Formula & Space group & Case & Theory & Remark & Maximum spin magnetic moment on a single atom [μ_B] & lab value \\
\hline
MnPt3O8 & - & sheet & DFT-PBEsol & - & 2.612 & - \\
Ba2 La1 O6 Ru1 & P$\bar{1}$, triclinic & at a pressure of 4 GPa & vdW-DF-cx & not the ground state & 1.847 & Ba2 La1 O6 Ru1 (P-1) at ambient pressure: ordered moment = 1.96 μB (powder, for Ru, neutron diffraction) \\
wolframite-type iron vanadate & - & - & TASK & not the ground state & 4.176 & FeVO4 (P-1): ordered moment = 4.51 μB (for Fe, the largest of three sites, along the ellipse's major axis, at 2 K, by neutron diffraction) \\
CoSnCl5F & P1 & - & DFT-HSE06 & - & 2.675 & - \\